Calculated properties

Ca2 Ir2 Zn3 (C2/m, no. 12)
functional: r²SCAN
iridium 5d occupation number per atom: 8.7
iridium 5d band centre (filled states only, Fermi level at zero): -2.27 eV
zinc 3d occupation number per atom: 10
zinc 3d band centre (filled states only, Fermi level at zero): -7.26 eV

Cd4TeSe2S (I-42m), interstitial H
functional: r2SCAN+rVV10 with HSE06 band edges
ε(-/+) − E_v: 1.41 eV
E_c − ε(-/+): 0.15 eV

Ga2 In6 Sr1 (P4/mmm, no. 123), gallium-site zinc, 1 out of 8
functional: GGA-PBEsol
ΔE_sub: 0.1 eV

cubic ZnS(110) on top of rhombohedral Sb2Te2Se(0001)
functional: r2SCAN+rVV10
work of separation (WoS): 0.26 J m-2
shortest distance across the interface: 3.49 Å
interface dipole potential step ΔV: 0.24 eV

TiCu on top of GaN(0001)
functional: r²SCAN
areal energy density of the interface: 0.44 J m-2

H5 Pt1 Rb3 (P4/mbm, no. 127), p-type transport
functional: r2SCAN with spin–orbit coupling
S (300 K, doping 1e+18 cm⁻³): 512 μV/K
S (300 K, doping 1e+19 cm⁻³): 316 μV/K
S (300 K, doping 1e+20 cm⁻³): 138 μV/K
S (300 K, doping 1e+21 cm⁻³): 23 μV/K

VMnAs (P4/nmm)
functional: r²SCAN
imaginary part of the interband dielectric function at 0.5 eV: 44
imaginary part of the interband dielectric function at 0.75 eV: 32
imaginary part of the interband dielectric function at 1 eV: 28
imaginary part of the interband dielectric function at 1.25 eV: 32
imaginary part of the interband dielectric function at 1.5 eV: 29
imaginary part of the interband dielectric function at 2 eV: 18

Cs2 Ge2 S4 Se1 Te1 (P1, no. 1)
functional: HSE
remark: doubtful: it includes the strain energy of another functional's geometry
CsGeTeS2–CsGeSeS2 mixing energy (P1 endmembers as reference): -2.806 meV/atom

Ca(SCN)2·2H2O (Pnma, no. 62), mobile electrons
functional: r2SCAN with spin–orbit coupling
maximum S²σ/τ at 300 K: 11 ×10¹⁰ W/(m K² s)
maximum S²σ/τ at 600 K: 21 ×10¹⁰ W/(m K² s)
maximum S²σ/τ at 900 K: 26 ×10¹⁰ W/(m K² s)

double perovskite MgNd2TiO6
functional: SevenNet-0+D3(BJ) (machine-learned potential)
wavenumber of the lowest-lying optical phonon at the Brillouin zone centre (negative if imaginary): 81.95 cm-1

Ge1 Ir1 Mo1 Re1 (F-43m, no. 216)
functional: LDA
wavenumber of the lowest-lying optical phonon at the Brillouin zone centre (negative if imaginary): 120.3 cm-1

Bi3 Sb1 Sr6 (P2_1/c, no. 14)
functional: r2SCAN+rVV10 shifted to the HSE06 gap
n (E ∥ b, λ = 589 nm): 3.42
refractive index at 589 nm for light polarized at 23° to a: 3.68
589 nm refractive index for polarization 12° off the c-axis: 3.87

Hg1 Mg2 Se3 (Cc, no. 9), selenium-on-mercury antisite defect, under the most favorable growth conditions for the defect
functional: r2SCAN+rVV10 with HSE06 band edges
remark: further charges may be stable
E_form at the VBM (q = +2): 0.60 eV
E_form at the VBM (q = +1): 0.97 eV
E_form at the VBM (q = 0): 1.64 eV
E_form at the VBM (q = -1): 3.45 eV
E_form at the VBM (q = -2): 5.22 eV

C13H9N3O6S2 (P-1, no. 2)
functional: r2SCAN+rVV10
energy above hull (E_hull): 529 meV/atom
cohesion energy: 4.85 eV/atom
calculated density: 1.75 g/cm³

Ce1 H1 O1 (R-3m, no. 166)
functional: r²SCAN
formation energy per atom: -2.4 eV/atom

Ga3 Ni2 Rh1 Ti3 (P-62m, no. 189)
functional: r²SCAN
interband ε_2 averaged over 800–2500 nm: 27

La1 O4 P1 (P6_222, no. 180)
functional: r2SCAN with spin–orbit coupling
energy separation of the spin-split valence bands: 0.00 meV
conduction-band spin splitting: 15 meV
conduction band spin splitting parameter α_c: 0.10 eV Å

Cu3InO3 (P2/c)
functional: r²SCAN
volume: 13 Å³ per atom

Mg4NbPt5 (P4/mmm)
functional: r²SCAN
(ρλ)_max (worst transport axis): 14.7 ×10⁻¹⁶ Ω m²

Ca2 Sr1 Zn3 (P4/mmm, no. 123)
functional: GGA-PBEsol
wavenumber of the lowest-lying optical phonon at the Brillouin zone centre (negative if imaginary): 72.67 cm-1
ρ_ab (phonon-limited, 300 K): 21.21 uOhm cm
phonon-limited resistivity along the c axis at 300 K: 29.44 uOhm cm
total EPC strength λ: 0.433
electronic mean free path at T = 300 K: 5.978 nm

CrMnCoGa (F-43m)
functional: r²SCAN
shortest Cr–Ga distance: 2.56 Å
shortest Cr–Mn distance: 2.56 Å
shortest Mn–Co distance: 2.56 Å

BaPt3Au2 (P6/mmm)
functional: r²SCAN
(ρλ)_max (worst transport axis): 20.4 ×10⁻¹⁶ Ω m²

Sb(0001) on top of CaCO3(10−14)
functional: r2SCAN+rVV10
remark: this method failed a lab check: a work of adhesion's change between two substrates
interfacial cleavage energy: 0.27 J m-2
work of adhesion (lesser of the work of separation and twice the metal surface energy): 0.27 J m-2

Ca1 Ni1 O7 P2 (P2_1/c, no. 14)
functional: HSE
maximum absolute site-projected moment within Ni spheres: 1.75 Bohr magnetons

In1 P2 Rb3 (Ibam, no. 72), lattice parameters set to K3InP2 values
functional: HSE
calculated smallest valence-to-conduction band gap at the same k-point: 1.620 eV

Bi1 Br6 Cs1 Sr1 (P312, no. 149), -0.8% (11-20) biaxial strain
functional: r2SCAN+D4
average ε_∞: 2.906
polarization-averaged long-wavelength refractive index: 1.705

Co1 Fe1 Si1 Ti1 (F-43m, no. 216), lattice parameters set to CrFeCoSi values
functional: BEEF-vdW
net magnetic moment μ: 0.2 Bohr magnetons per atom
observed: unstrained Co1 Fe1 Si1 Ti1 (F-43m): saturation moment per atom = 0.3108 μB (magnetometry)

Pt1 S3 Se3 Sn2 (Cm, no. 8)
functional: r2SCAN+rVV10
volume: 23 Å³ per atom

BaAg2TiO4 (I222)
functional: r²SCAN
vibrational Helmholtz energy A_vib at 50 K: 47 meV/atom
vibrational Helmholtz energy A_vib at 100 K: 43 meV/atom
vibrational Helmholtz energy A_vib at 200 K: 25 meV/atom
vibrational Helmholtz energy A_vib at 600 K: -126 meV/atom
vibrational Helmholtz energy A_vib at 1000 K: -346 meV/atom

B8 Si2 Y5 (P4/mbm, no. 127)
functional: r²SCAN
K_0: 129 GPa

Rh5 Ti3 (Cmmm, no. 65)
functional: r²SCAN
interband ε_2 averaged over 800–2500 nm: 41

As2 Mg2 Sr1 (P-3m1, no. 164), arsenic vacancy defect, under the most favorable growth conditions for the defect
functional: r2SCAN+rVV10 with HSE06 band edges
remark: further charges may be stable
energy of defect formation with the Fermi level at the gap centre: 1.14 eV